Calculated properties

At the PBEsol level, copper aluminum telluride (space group I$\bar{4}$2d) shows a volume per atom of 26.9 Å3/atom. According to LDA, GeSi2O6 (space group C2) (-1.6% uniaxial strain along [001]) has a volume per atom of 12.0 Å3/atom. According to revTPSS, Al2 B1 Ga1 N4 (space group I$\bar{4}$2m) has a volume per atom of 9.4 Å3/atom. At the r²SCAN level, P4 Ru6 Sc1 (space group P$\bar{6}$m2) shows a volume per atom of 13.6 Å3/atom. According to r²SCAN, aragonite (calcium carbonate) has a volume per atom of 11.2 Å3/atom. Experiment gives it a volume of 11.35 Å³/atom (diffraction). According to r²SCAN+rVV10, HfMoS (space group P4/nmm) has a volume per atom of 17.4 Å3/atom. At the PBEsol level, C1 N2 Nb2 Zr1 (space group I4/mmm) shows a volume per atom of 11.2 Å3/atom. At the PBEsol level, Pb3GeO8 (space group Immm) shows a volume per atom of 13.0 Å3/atom.